Task: estimate the an estimate of Ce³⁺'s light (PBEsol ΔSCF and a learned potential's force constants, scaled to measurement) result for CaZn(CO3)2 (Pmna).
Answer: estimated photon energy of 5d → 4f emission from trivalent cerium 3.07 eV

Q: What does an estimate of Ce³⁺'s light (r²SCAN+U ΔSCF and a learned potential's force constants, scaled to measurement) give for rubidium gadolinium scandium oxide (Rb2GdScO4) (P2/c)?
A: The estimated photon energy of 5d → 4f emission from trivalent cerium is 1.71 eV.

Task: estimate the an estimate of Ce³⁺'s light (r²SCAN+U ΔSCF and a learned potential's force constants, scaled to measurement) result for Sr2Si5N8 (Cc).
Answer: estimated photon energy of 5d → 4f emission from trivalent cerium 2.65 eV

Task: estimate the an estimate of Ce³⁺'s light (r²SCAN+U ΔSCF and a learned potential's force constants, scaled to measurement) result for Ba3Sc2O5I2 (I4/mmm).
Answer: estimated photon energy of 5d → 4f emission from trivalent cerium 2.90 eV

Q: What does an estimate of Ce³⁺'s light (r²SCAN+U ΔSCF and a learned potential's force constants, scaled to measurement) give for SrAs2O6 (P-31m)?
A: The estimated photon energy of 5d → 4f emission from trivalent cerium is 3.54 eV.

Task: estimate the an estimate of Ce³⁺'s light (PBEsol ΔSCF and a learned potential's force constants, scaled to measurement) result for Ca3Ga2Si3O12 garnet.
Answer: estimated photon energy of 5d → 4f emission from trivalent cerium 2.50 eV

Q: What does an estimate of Ce³⁺'s light (PBEsol ΔSCF and a learned potential's force constants, scaled to measurement) give for lutetium hafnium oxide (Lu4Hf3O12) (P-1) (site: Lu3)?
A: The estimated photon energy of 5d → 4f emission from trivalent cerium is 2.61 eV.

Task: estimate the an estimate of Ce³⁺'s light (PBEsol ΔSCF and a learned potential's force constants, scaled to measurement) result for LaY(BO3)2 (Pmc21).
Answer: estimated photon energy of 5d → 4f emission from trivalent cerium 3.74 eV

Task: estimate the an estimate of Ce³⁺'s light (r²SCAN+U ΔSCF and a learned potential's force constants, scaled to measurement) result for LaP3N6 (Pa-3).
Answer: estimated photon energy of 5d → 4f emission from trivalent cerium 3.78 eV